First-principles data

TaNb7C4 [P-1], far pair
functional: optPBE-vdW
density of states within about 0.4 eV of the Fermi level: 0.462 states/eV per atom

Cu3SbSe4 [I-42m]
functional: MS-B86bl
density of states within about 0.4 eV of the Fermi level: 0.336 states/eV per atom

Ba3Sc2HfO9 [P-3m1, #164], biaxial ε∥ = -1%, (0001) plane
functional: vdW-DF-cx
density of states within about 0.4 eV of the Fermi level: 0.785 states/eV per atom
energy relative to the unstrained cell: 2.160 meV/atom
mean in-plane stress, positive in tension: -2.459 GPa

Sr2Ir3Rh [R-3m, #166]
functional: GGA-PBEsol
density of states within about 0.4 eV of the Fermi level: 1.024 states/eV per atom

Ba3Ta2O7 [I4/mmm, #139]
functional: optB86b-vdW
density of states within about 0.4 eV of the Fermi level: 0.244 states/eV per atom

MnFe4Pt3 [Pm, #6], biaxial ε∥ = +1%, (001) plane
functional: HSE
density of states within about 0.4 eV of the Fermi level: 0.330 states/eV per atom
largest spin moment on one atom: 4.008 μB

Ru4Co5Ir3 [C2, #5]
functional: TM
density of states within about 0.4 eV of the Fermi level: 1.248 states/eV per atom

La4AgAl [P4/mmm, #123]
functional: HSE
density of states within about 0.4 eV of the Fermi level: 1.008 states/eV per atom

Sn3Hg2PbS6 [P-31m, #162]
functional: HISS+SOC
remark: doubtful: it relaxed to a cell whose proportions differ from the given one's by over 8%
density of states within about 0.4 eV of the Fermi level: 0.210 states/eV per atom
energy of mixing from SnHgS2 and SnPbS2 in the P-3m1 structure: 40.32 meV/atom

Lu2Nb2O7 [Fd-3m, #227]
functional: r²SCAN
density of states within about 0.4 eV of the Fermi level: 0.348 states/eV per atom

Zr2WMoS8 [Pmm2], neutral S vacancy (next to 1 W and 2 Zr), 24-atom cell
functional: GFN1-xTB (tight binding)
remark: doubtful: it relaxed to a cell whose proportions differ from the given one's by over 8%
density of states within about 0.4 eV of the Fermi level: 0.603 states/eV per atom

Mn3PdAs [P-4m2]
functional: GGA-PBEsol
density of states within about 0.4 eV of the Fermi level: 0.706 states/eV per atom
highest zone-centre vibration of the computed cell: 307.7 cm⁻¹
largest spin moment on one atom: 3.365 μB

perovskite LuNiO3 [Pnma, #62], sheared by +4.5% between the [010] and [100] axes
functional: GGA-PBEsol
density of states within about 0.4 eV of the Fermi level: 0.307 states/eV per atom
spin polarisation near the Fermi level: 2.50 %
largest spin moment on one atom: 0.636 μB
energy relative to the unstrained cell: 6.791 meV/atom
shear stress: 4.810 GPa
lab value: LuNiO3 (Pnma): ordered moment 1.4 μB (for Ni, the larger of two Ni sites' moments, at 2 K, by neutron diffraction, on a powder)

SnSbTe3 [P-1]
functional: LDA
density of states within about 0.4 eV of the Fermi level: 0.444 states/eV per atom

TiSnPt2Se8 [P3m1, #156], neutral titanium-on-platinum antisite (site 1 of 2), 36 atoms per supercell
functional: rVV10
density of states within about 0.4 eV of the Fermi level: 0.376 states/eV per atom

SnGe4Si [P1, #1], neutral tin vacancy (next to 4 Ge), 24 atoms per supercell
functional: r²SCAN
density of states within about 0.4 eV of the Fermi level: 0.149 states/eV per atom

ScSe2 [P4/nmm, #129]
functional: MS0
density of states within about 0.4 eV of the Fermi level: 0.166 states/eV per atom

Si2SbTe2Se [Pm, #6]
functional: optB88-vdW
density of states within about 0.4 eV of the Fermi level: 0.251 states/eV per atom

Mn2Co3Pt4Ni3 [P2/m, #10], biaxial ε∥ = +3%, (001) plane
functional: GGA-PBEsol
density of states within about 0.4 eV of the Fermi level: 1.327 states/eV per atom
spin polarisation near the Fermi level: -23.02 %
largest spin moment on one atom: 3.279 μB
energy relative to the unstrained cell: 13.88 meV/atom
mean in-plane stress, positive in tension: 5.288 GPa

Co2ZrSi2 [I4/mmm], Cd substituting for Zr, 1 in 5
functional: LDA
density of states within about 0.4 eV of the Fermi level: 0.578 states/eV per atom

Sr2Zn2In4SnPb [P4mm, #99], (2,2) superlattice
functional: r²SCAN
remark: doubtful: the k-mesh, or the interpolation on it, may be too coarse
density of states within about 0.4 eV of the Fermi level: 0.260 states/eV per atom

TiAl2 [P63/mmc], neutral Ti vacancy, 36-atom cell
functional: r²SCAN
density of states within about 0.4 eV of the Fermi level: 0.462 states/eV per atom

PdIn2 [I4/mcm, #140], neutral indium vacancy, 24 atoms per supercell
functional: HSE12
density of states within about 0.4 eV of the Fermi level: 0.308 states/eV per atom

Pd7AlGe2 [I4/mmm, #139]
functional: WC
density of states within about 0.4 eV of the Fermi level: 0.305 states/eV per atom

Sc5Ga2Si [Fmmm, #69]
functional: HISS
density of states within about 0.4 eV of the Fermi level: 0.612 states/eV per atom

MgZr2Sn [I4/mmm, #139], neutral zirconium-on-magnesium antisite, 36 atoms per supercell
functional: r²SCAN
density of states within about 0.4 eV of the Fermi level: 0.633 states/eV per atom

HfV2Ga4 [I4/mmm, #139], neutral vanadium-on-hafnium antisite, 28 atoms per supercell
functional: GGA-PBEsol
density of states within about 0.4 eV of the Fermi level: 0.531 states/eV per atom
spin polarisation near the Fermi level: 4.04 %
net spin moment of the cell: 0.643 μB
largest spin moment on one atom: 0.894 μB

Ti3Pd5 [P4/mmm, #123], tin dopant on a palladium site (next to 2 Pd and 8 Ti), sublattice concentration 1/20
functional: GGA-PBEsol
density of states within about 0.4 eV of the Fermi level: 0.739 states/eV per atom

Zr2TiAu [P4/mmm, #123]
functional: HSE
density of states within about 0.4 eV of the Fermi level: 0.659 states/eV per atom

Pd4AgO8 [C2/m, #12], fluorine dopant on an oxygen site (site 2 of 3), sublattice concentration 1/16
functional: HSE
density of states within about 0.4 eV of the Fermi level: 0.099 states/eV per atom

Sc10In3Sb3 [P-62m, #189], manganese dopant on a scandium site (next to 3 In, 3 Sb and 2 Sc), sublattice concentration 1/20
functional: HISS
density of states within about 0.4 eV of the Fermi level: 0.405 states/eV per atom
spin polarisation near the Fermi level: -7.63 %
net spin moment of the cell: 1.399 μB
largest spin moment on one atom: 4.546 μB

VF3 [Pm-3m, #221]
functional: LDA+U
remark: doubtful: the run may have ended in a false, metastable or unconverged electronic or spin state
density of states within about 0.4 eV of the Fermi level: 0.591 states/eV per atom